First-principles data

Nb2Ti4Mo3 (P-3m1) by DFT-PBEsol → lattice constant a 4.587 Å, lattice constant c 7.886 Å, density 7.686 g/cm³, mean distance to the nearest neighbour 2.576 Å
TaSr₁₅O₁₆ (Im-3m) by DFT-PBEsol → lattice constant a 10.14 Å
Sn₂SrSe₃ (Immm) by DFT (r2SCAN) → lattice constant a 4.334 Å, lattice constant b 6.110 Å, lattice constant c 13.02 Å, density 5.412 g/cm³, mean distance to the nearest neighbour 3.039 Å, mean distance from Sr to its 6 nearest neighbours 3.092 Å
CH₇N₇O₄ (Pc) by r2SCAN+D3(BJ) → lattice constant a 3.390 Å, lattice constant b 7.283 Å, lattice constant c 13.79 Å, density 1.772 g/cm³, mean distance to the nearest neighbour 1.116 Å, β of the conventional cell 94.55 ° [experimental value: a = 3.599 Å (single crystal, 293 K, single-crystal X-ray diffraction, on the paper's own axes)]
alpha-SnSe (Pnma) by r2SCAN0 → lattice constant a 11.700 Å, lattice constant b 4.094 Å, lattice constant c 4.728 Å [experimental value: a = 11.515, b = 4.159, c = 4.451 Å (on the paper's own axes)]
RhTa (P4/mmm) by DFT (r2SCAN) → lattice constant a 2.858 Å, lattice constant c 3.836 Å, density 15.04 g/cm³, mean distance to the nearest neighbour 2.786 Å, mean distance from Ta to its 12 nearest neighbours 2.810 Å
L12 Ru₃Nb (Pm-3m) by DFT (r2SCAN) → lattice constant a 3.872 Å, density 11.34 g/cm³, mean distance to the nearest neighbour 2.738 Å, shortest distance between two atoms 2.738 Å
Al₂InScN₄ (R-3m) by DFT (r2SCAN) → lattice constant a 3.057 Å, lattice constant c 30.07 Å, density 5.520 g/cm³, mean distance to the nearest neighbour 2.127 Å, shortest distance from In to its first shell of neighbours 2.284 Å, longest distance from In to its first shell of neighbours 2.284 Å
Pt₃SnZrSe₁₀ (P3m1), under biaxial strain of -0.8% in the (0001) plane by r2SCAN+D3(BJ) → lattice constant a 3.725 Å, lattice constant c 28.34 Å, density 7.727 g/cm³, mean distance to the nearest neighbour 2.579 Å, shortest distance from Zr to its first shell of neighbours 2.677 Å, longest distance from Zr to its first shell of neighbours 2.681 Å
In₃Te₄ (R-3m), [0001] axis strained uniaxially by +1.5% by r2SCAN+D3(BJ) → lattice constant a 4.261 Å, lattice constant c 41.87 Å, density 6.470 g/cm³, mean distance to the nearest neighbour 2.933 Å, shortest distance from In to its first shell of neighbours 2.863 Å, longest distance from In to its first shell of neighbours 3.214 Å [experimental value: unstrained In3Te4 (hR7, R-3m): a = 4.27, c = 40.9 Å]
damiaoite (In₂Pt) by DFT (r2SCAN) → lattice constant a 6.406 Å, density 10.73 g/cm³, mean distance to the nearest neighbour 2.774 Å, shortest distance from In to its first shell of neighbours 2.774 Å, longest distance from In to its first shell of neighbours 2.774 Å [experimental value: a = 6.366 Å (cubic), density 10.94 g/cm³ (damiaoite, given as specific gravity)]
β-AgI (P63mc) by OFR2 → lattice constant a 4.586 Å, lattice constant c 7.477 Å [experimental value: a = 4.58, c = 7.494 Å (wurtzite, 298 K)]
CuCoTi₄ (P4/mmm), under biaxial strain of +1% in the (110) plane by DFT-PBEsol → lattice constant a 2.927 Å, lattice constant c 10.12 Å, density 6.014 g/cm³, mean distance to the nearest neighbour 2.603 Å, shortest distance from Co to its first shell of neighbours 2.536 Å, longest distance from Co to its first shell of neighbours 2.570 Å